According to r2SCAN, DyCoSi (space group Pnma) (remark: The state that began with all its spins parallel has moments of quite other sizes, and lies 31 meV per spin above this order in r2SCAN, which is far less than in the model. So its spins don't follow the model, and none of these values can be relied on) has a Néel temperature T_N with the 4f magnetic moments neglected of 234 K, a T_MF (4f moments excluded) of 311 K, a paramagnetic Curie temperature θ_p with 4f moments omitted of -253 K, a magnon bandwidth of 355 meV and a max. magnon speed of 94 km/s. At the MACE-MPA-0 (machine-learned potential) level, PtCd3 (space group C2/m) shows a cell volume per atom of 19.4 Å³ per atom. According to r2SCAN+D3(BJ)-ATM, K2CdSnS4 (space group C2) (+1.6% strain applied along the [010] axis) has a lowest zone-center optical phonon frequency (negative if imaginary) of 59.67 cm^-1, an average high-frequency dielectric constant of 4.245 and a long-wavelength refractive index n_∞ averaged over polarisation directions of 2.060. According to r2SCAN+rVV10 with HSE06 band edges, a sulfur vacancy in Ag2HgSnTe2S2 (space group C2) (in the growth environment that most promotes this defect) (remark: further charges may be stable) has a defect formation energy with E_F halfway between the VBM and CBM of 0.97 eV. At the optB88-vdW level, dreyerite (bismuth orthovanadate) shows a cell volume per atom of 15.0 Å³ per atom. Experimentally, BiVO4 (I41/amd) has a volume of 14.63 Å³/atom (diffraction). According to r2SCAN+rVV10, single-layer PtTe2 on a Co(0001) electrode has an unrelaxed work of separation W_sep of 1.496 J/m², an interlayer distance of 2.404 angstrom, a contact work function of 5.236 eV and a vacuum level shift on adding the 2D layer of -0.565 eV. According to PBEsol, CaPt3B (space group P4mm) has a lowest zone-center optical phonon frequency (negative if imaginary) of 95.63 cm^-1, a phonon resistivity ρ_ph perpendicular to c at T = 300 K of 23.17 μΩ·cm, a c-axis resistivity due to electron-phonon scattering at 300 K of 23.05 μΩ·cm, a λ_ep of 0.445 and a 300 K electron mean free path of 7.790 nm. According to r2SCAN, ScV4Mn5 (space group P4/mmm) has a magnetisation μ_0M of 0.38 T and a spin polarization at the Fermi level of -27 %.